Reported measurements

When Sc2O3 (Ia-3, 80 atoms per cell, diffraction) is measured, the unit-cell volume is 944 Å³. Researchers measured Cd3Mg (DO19, P63/mmc, Z = 2) and found that its unit-cell volume is 170 Å³.